cubic MnCaF6 [Fm-3m] | r²SCAN+U | bulk modulus: 64 GPa
hexagonal In3AgY3Ge2 [P-62m] | r²SCAN | bulk modulus: 76 GPa
tetragonal TiCu2Cs2S4 [P4_2/mcm] | r²SCAN+rVV10 | bulk modulus: 40 GPa
NaSrAs [P-62m] | r²SCAN+rVV10 | bulk modulus: 39 GPa
monoclinic Al7Pd4La3 [C2/m] | r²SCAN | bulk modulus: 94 GPa
cubic Co3Fe5 [Im-3m] | r²SCAN | bulk modulus: 206 GPa
NaCl-type TbN | rVV10 | bulk modulus: 159 GPa [measured: bulk modulus 176 GPa (high-pressure X-ray powder diffraction to 43 GPa)]
monoclinic BaB3C2N [C2] | r²SCAN | bulk modulus: 111 GPa